hybrid DFT (HSE06) run on manganese gallium chloride (MnGa2Cl8) (space group No. 12) finished: computed band gap = 4.95 eV
DFT (r2SCAN) run on indium niobium sulfide (InNb4S8) (space group No. 194) finished: computed band gap = 0.00 eV
DFT (LDA) run on calcium titanate (CaTiO3) (space group No. 148) finished: computed band gap = 3.73 eV [experiment: CaTiO3 (perovskite, Pnma): band gap = 3.56 eV]
hybrid DFT (HSE06) run on rubidium plutonium bromide (Rb2PuBr4) (space group No. 12) finished: computed band gap = 0.89 eV
DFT-PBEsol run on ScGe2TaO6 (space group No. 38) finished: computed band gap = 2.84 eV
hybrid DFT (HSE06) run on CaCo2F6 (space group P-31m) finished: computed band gap = 5.07 eV
GW (G₀W₀@HSE06) run on strontium zirconium nitride (SrZrN2) (space group No. 166) finished: computed band gap = 1.09 eV
hybrid DFT (HSE06) run on SrHg3Ga (space group I4mm), -1.5% uniaxial strain along [100] finished: computed band gap = 0.00 eV
hybrid DFT (HSE06) run on NaPF6·H2O (space group No. 52) finished: computed band gap = 8.68 eV
hybrid DFT (HSE06) run on potassium aluminum vanadium chloride (KAlVCl6) (space group No. 163) finished: computed band gap = 4.31 eV
hybrid DFT (HSE06) run on Mg5RhCu intermetallic (space group No. 123) finished: computed band gap = 0.00 eV
hybrid DFT (HSE06) run on hungchaoite (MgB4O5(OH)4·7H2O) finished: computed band gap = 7.15 eV
r²SCAN+rVV10 run on CuAu-ordered copper aluminum disulfide finished: computed band gap = 2.00 eV [experiment: CuAlS2 (chalcopyrite): band gap = 3.5 eV (approximate)]
N12 run on eta-uranium trioxide, (100) surface, slab thickness = 10.4 Å finished: computed band gap = 1.72 eV [experiment: bulk UO3 (phase not stated): band gap = 2.3 eV]
r²SCAN+rVV10 run on RbPbHgBr5 (space group C2/c) finished: computed band gap = 2.34 eV
hybrid DFT (HSE06) run on titanium cobalt arsenide (TiCoAs) (space group No. 62) finished: computed band gap = 0.00 eV
DFT (r2SCAN) run on gold silver indium antimonide (Au2AgInSb) (space group No. 156), (11-20) surface, slab thickness = 8.6 Å finished: computed band gap = 0.00 eV
hybrid DFT (HSE06) run on strontium vanadium nitride (Sr3VN3) (space group No. 63) finished: computed band gap = 1.84 eV
TASK run on dysprosium vanadium oxide (DyV2O6) (space group No. 162) finished: computed band gap = 0.00 eV
hybrid DFT (HSE06) run on Cu2CdSnSe2S2 (space group No. 42) finished: computed band gap = 0.86 eV
mTASK run on AsP3 (space group P1) finished: computed band gap = 0.00 eV
hybrid DFT (HSE06) run on La2Pd6In intermetallic (space group No. 164), (10-11) surface, slab thickness = 7.7 Å finished: computed band gap = 0.00 eV
LDA+SOC run on WZ gallium arsenide, -1.5% (11-20) biaxial strain finished: computed band gap = 0.32 eV [experiment: unstrained GaAs (zincblende, F-43m): band gap = 1.42 eV (297 K, earlier measurement quoted from literature)]
DFT-PBEsol run on rock-salt tin telluride, uniaxial strain ∥ [001]: -1.6% finished: computed band gap = 0.00 eV [experiment: unstrained SnTe (NaCl type, Fm-3m): band gap = 0.18 eV (at L)]